Ca2PbI6 (R-3m, No. 166) | r2SCAN+rVV10 | elastic stiffness C11 30.1 GPa | elastic stiffness C12 9.4 GPa | elastic stiffness C13 7.9 GPa | elastic stiffness C33 19.3 GPa | elastic stiffness C44 5.6 GPa | elastic stiffness C14 -1.6 GPa
Nb4Mn6CoSi (P-3m1), double counting: fixed, bands: pbesol, kelvin: 600 | PBEsol+DMFT at 600 K with a fixed double counting | percentage of magnetic-ion-derived states at the poorer edge of the DMFT gap E_g, reported as 0 if E_g is zero or set by a wide band 0.00 %
C15 ZrFe2 (Fd-3m, No. 227) | DFT (PBEsol) | density of states within about 0.2 eV of the Fermi energy 0.901 states/eV per atom | spin polarisation in the vicinity of the Fermi level -19.12 % | highest spin magnetic moment among all atomic sites 1.709 μ_B; vs measured: ordered moment 2.11 μB (single crystal, for Fe, 4.2 K, polarized and unpolarized neutron diffraction)
TmMo2O7F (P2/c, No. 13) | HSE06 hybrid DFT (remark: 4f levels left out) | calculated electronic band gap 4.39 eV
LaCuMgFeO6 (Pc, No. 7), (010) facet, terminated by 2 O, with MgO beneath | r2SCAN meta-GGA | γ_surf 1.08 J/m²
perovskite lanthanum rhodate, negative charge carriers (e⁻) | r2SCAN + SOC (remark: The undoped crystal's own electrons and holes change the coefficient by 10 μV/K or more up to 10¹⁸ per cm³ at 600 K and up to 10¹⁹ at 900 K, and the second set's often at heavier doping and lower temperature too. Those values hang on the gap, and on giving electrons and holes the same relaxation time. r2SCAN usually makes a gap too narrow. HSE06 gives these bands a gap of 2.12 eV) | maximum power factor per unit relaxation time (PF/τ) at room temperature 30 ×10¹⁰ W/(m K² s) | maximum power factor per unit relaxation time (PF/τ) at 600 K 64 ×10¹⁰ W/(m K² s) | maximum power factor per unit relaxation time (PF/τ) at 900 K 88 ×10¹⁰ W/(m K² s)
MgIr2In4 (R-3m, No. 166) | r2SCAN meta-GGA | absorption cross section per unit volume of a small sphere in water from 400 to 700 nm 22 μm²/μm³ | absorption cross section per unit volume of a small sphere in water from 700 to 1350 nm 5.5 μm²/μm³
MgFeTi4O10 (Amm2, No. 38) | spin-polarised G0W0 from HSE06 (with r2SCAN+U's spin-orbit coupling added) | exchange splitting of the conduction band minimum from G0W0 on top of HSE06 including spin-orbit coupling 0.00 eV | E_g (HSE06+G0W0+SOC) 1.82 eV | energy of the lowest unoccupied d state above the CBM (G0W0 on HSE06, with SOC) 0.00 eV
KTlPuCl6 (Cc, No. 9) | r2SCAN+U | average QTAIM atomic volume of K 23.0 Å^3 | average QTAIM atomic volume of Tl 32.4 Å^3 | average QTAIM atomic volume of Pu 18.0 Å^3 | average QTAIM atomic volume of Cl 33.0 Å^3
La2HfRh4As3 (P-4m2, No. 115) | r2SCAN meta-GGA | ⟨ε_2^inter⟩ (800–2500 nm) 23
NH4NaSO4·2H2O (P212121, No. 19) | r2SCAN and r2SCAN+rVV10 | static dielectric constant 4.9
Co2RhSe6 (C2/m) | r2SCAN meta-GGA | absorption cross section per unit volume of a small sphere in water from 400 to 700 nm 11 μm²/μm³ | absorption cross section per unit volume of a small sphere in water from 700 to 1350 nm 3.1 μm²/μm³